DFT results

ilmenite-type MnGeO₃
functional: DD-RSH-CAM
computed minimum vertical band gap: 5.195 eV
maximum local spin moment: 4.457 μB
observed: ordered moment 4.6 μB (for Mn, at 4.2 K, by neutron diffraction, on a powder)

(0 1 0)-oriented ordered Mg₀.₅Cd₀.₅S surface [Pmc2₁], 7.0 Å thin film
functional: HISS
computed minimum vertical band gap: 3.949 eV